According to DFT-r2SCAN, NaGaOSe in R3m has a ρ_calc of 3.44 g/cc, a ΔE vs. competing phases of 6 meV per atom and a cohesion energy of 3.86 eV atom⁻¹.

At the r2SCAN+rVV10 level, the (001) facet of ZIS in P21/m shows a surface ionisation energy of 7.06 eV.

At the G0W0@HSE06 level, LiCaN in Pnma (start: HSE06) shows a minimum direct G0W0 band gap (HSE06 starting point) of 2.91 eV and an excess of the smallest direct quasiparticle bandgap over the fundamental one in one-shot GW from HSE06 of 0.00 eV.

According to DFT-r2SCAN, the neutral point defect Al_In in ordered In0.5Al0.5N in P3m1 (36-atom cell, from the pure elements) has an E_f of -3.41 eV.

According to DFT-r2SCAN, SrCa2SnO in P4/mmm has a ρ_calc of 4.18 g/cc, a ΔE vs. competing phases of 29 meV per atom, a cohesion energy of 4.16 eV atom⁻¹ and a N(EF) of 0.01 per eV per atom.

At the r2SCAN+rVV10 level, La2ZnAs4 in P-4m2 shows an average volume per atom of 23.6 A^3/atom.

At the DFT-PBE level, Rb2Pb2S3 in C2/c shows a calculated lowest direct bandgap of 2.12 eV.

According to r2SCAN+rVV10, Hg2AsBr in Pmma has a ΔEf of -0.24 eV atom⁻¹.

At the DFT-PBE level, Sr2HfSnO6 in I4/m (remark: doubtful) shows a mh* (harmonic average over directions) of 2.025 m_0.

At the learned potential, on a structure that it relaxed and DFT didn't level, the (0001) facet of Ru2Pd3 in R-3m shows a MLIP adsorption energy of O (MLIP-relaxed structure, no DFT relaxation) of 1.68 eV, an E_ads of OOH (MLIP energy and geometry, no DFT relaxation) of 3.93 eV and a machine-learning force field (MLFF) ΔE_ads(O) − ΔE_ads(OOH) after MLFF relaxation with no DFT refinement of -2.25 eV.

At the DFT-r2SCAN level, LaCoC2 in Cc shows a ρ_calc of 6.82 g/cc, a ΔE vs. competing phases of -65 meV per atom, a cohesion energy of 6.28 eV atom⁻¹ and a N(EF) of 0.08 per eV per atom.

According to PBE+D3(BJ), a sheet of TiSnSe4 in P2/m (2 layers) has a cleavage energy of 0.43 J/m².

According to DFT-PBE, Y4Pt3 in I-43d has a ρ_calc of 9.32 g/cc, a ΔE vs. competing phases of 39 meV per atom, a cohesion energy of 5.85 eV atom⁻¹ and a N(EF) of 0.43 per eV per atom.

According to DFT-r2SCAN, Pt5InSi in P4/mmm has a K0 of 221 GPa.

According to DFT-PBE, Os7ZnB2 in P3m1 has a net magnetic moment μ of 0.00 Bohr magnetons per atom.

According to DFT-PBE, GaCu2 in I4/mmm has a ΔEf of -0.06 eV atom⁻¹.

According to DFT-PBE, a neutral Se vacancy (4-fold site) in a sheet of SrHfSe6 (32-atom cell) (remark: doubtful) has a workfunction of 4.78 eV.

At the the learned potential PET-MAD, at its own relaxed structure and not DFT's level, Re2AlSi in P4mm shows a volume per atom (ML potential) of 13.69 A^3/atom, a ML-potential formation energy E_form of -0.261 eV atom⁻¹ and an energy with respect to competing phases using a machine-learning interatomic potential of 115 meV per atom.

According to r2SCAN+rVV10, GeAsSe in Amm2 has a total (electronic + ionic) dielectric constant of 10.7.

According to DFT-PBEsol, HfTaC2 in P4/nmm has a DOS within ~0.2 eV of EF of 0.231 states/eV per atom, a Voigt–Reuss–Hill shear modulus of 222.0 GPa, a modulus of elasticity (Hill average) of 532.2 GPa, a C11 of 569.8 GPa, a C12 of 200.0 GPa and a C13 of 110.3 GPa. Experiment gives HfTaC2 (alloy, Fm-3m) a Young's modulus of 549 GPa (95.7% dense).

At the r2SCAN+U level, Li5Fe3O8 in Cmm2 shows a ρ_calc of 3.24 g/cc and a ΔE vs. competing phases of 92 meV per atom.

At the DFT-PBE level, TaRuCo2 in P4/mmm shows a ΔEf of -0.21 eV atom⁻¹.

At the HSE06@PBE level, cubic SrF2 in Fm-3m (at 3 GPa) shows a calculated direct band gap of 9.440 eV.

According to DFT-r2SCAN, LiNi2ZnH6 in R3 has a ΔEf of -0.07 eV atom⁻¹.

At the DFT-HSE06 level, CsAgCl2 in Cmcm shows a calculated lowest direct bandgap of 4.17 eV.

At the DFT-r2SCAN level, K4IrO4 in I4/m shows a ρ_calc of 4.19 g/cc, a ΔE vs. competing phases of -93 meV per atom and a cohesion energy of 3.83 eV atom⁻¹.

At the DFT-r2SCAN level, RaBaN2H2 in I41md shows a ΔEf of -0.67 eV atom⁻¹.

According to DFT-HSE06, NaAs2F7 in Imm2 has a calculated lowest direct bandgap of 6.84 eV.

At the DFT-r2SCAN level, TaWMoP3 in P3m1 shows a C33 of 488.6 GPa, a C44 of 191.4 GPa, a free-carrier plasma energy averaged over all directions of 4.525 eV, a bare in-plane plasma frequency ωp,ab of 4.114 eV, an ωp ∥ c of 5.251 eV and a direction-averaged resistivity scaling figure of merit (ρ0λ) of 12.95 10⁻¹⁶ Ω m².

According to r2SCAN+rVV10, GdBiI5Br in P1 (remark: the magnetic order is undecided) has a net magnetic moment μ of 0.88 Bohr magnetons per atom.

According to r2SCAN+rVV10, Zr4B2SbTe in P-6m2 has a ρ_calc of 6.89 g/cc, a ΔE vs. competing phases of 98 meV per atom, a cohesion energy of 6.07 eV atom⁻¹ and a N(EF) of 0.44 per eV per atom.

At the PBE+D3(BJ) level, tungsten trisulfide in P4/ncc shows a ΔEf of -0.40 eV atom⁻¹.